First-principles data

* monoclinic zirconium tritelluride (P2$_{1}$/m), at 600 kelvin: r2SCAN+rVV10 (remark: metallic, and in good metals electrons carry most of the heat; by PBEsol + spin-orbit coupling, their part is 18 W/(m K) at 300 K; the lattice part leaves out scattering by electrons, so may be too high) κ$_{L}$ 2.0 W/mK, lattice thermal conductivity without isotope scattering 2.0 W/mK, phonon thermal conductivity κ$_{ph}$ in grains of size 100 nm 1.6 W/mK, phonon thermal diffusivity 1.4 mm²/s, isochoric heat capacity Cv 1.39 MJ/(m³ K), heat-capacity-weighted anharmonic linewidth (% of frequency) 4.3
* TaS3 (Pnma): vdW-DF3-opt2 atomic volume 17.9 Å³/atom; vs lab value: TaS3 (P21/m): volume 18.55 Å³/atom (293 K, diffraction)
* LaMg2AuSn (I4mm): r²SCAN formation energy -0.69 eV per atom
* triclinic Zn$_{19}$Ge(CN$_{2}$)$_{20}$ (P1): r²SCAN D$_{calc}$ 3.36 g/cm^3, energy relative to competing phases 30 meV atom⁻¹, cohesion energy 4.82 eV per atom
* tetragonal CuZn$_{2}$AlS$_{4}$ (I$\bar{4}$2m): r²SCAN one-dimensional rms displacement of Cu atoms at 298 K 0.119 angstrom, one-dimensional rms displacement of Zn atoms at 298 K 0.101 angstrom, one-dimensional rms displacement of Al atoms at 298 K 0.087 angstrom, one-dimensional rms displacement of S atoms at 298 K 0.088 angstrom
* tetragonal Ni$_{3}$Sb (I4/mmm): HSE06 DOS near E$_{F}$ (about ±0.4 eV) 0.464 states/eV per atom
* orthorhombic Zr$_{4}$NiPd (Cmmm): r²SCAN reflectivity at 450 nm 56 %, reflectivity at 550 nm 59 %, reflectivity at 633 nm 63 %, reflectivity at 650 nm 64 %
* tetragonal Au$_{2}$ZnSiO$_{4}$ (I$\bar{4}$), fixed Ag$_{2}$ZnSiO$_{4}$ cell: PBEsol (remark: without LO-TO splitting) maximum zone-center phonon frequency (no LO-TO splitting) 865 cm⁻¹
* trigonal Sb$_{4}$SiTe$_{7}$ (P$\bar{3}$m1): r2SCAN+D4 theoretical VBM–CBM gap 0.30 eV
* Li5CeTe4 (Immm): r2SCAN+rVV10 shifted to the HSE06 gap long-wavelength refractive index 2.27, electronic dielectric constant 5.17, real refractive index (589 nm) 2.41, static electronic birefringence 0.108, birefringence Δn at 589 nm 0.155, threshold energy for direct absorption of 1 per micrometer 2.86 eV
* monoclinic Mg$_{2}$P$_{2}$Se$_{6}$ (C2/m): r2SCAN+rVV10 hole density-of-states effective mass 1.8 m0, 300 K effective density of valence-band states N$_{V}$ 5.9e+19 per cm³, E(VB) − E(VB−1) 0.34 eV
* trigonal MnThI$_{6}$ (P$\bar{3}$1m): r2SCAN+U+rVV10 ab-plane hole mass 1.5 m0, m*$_{h}$,∥c 1.9 m0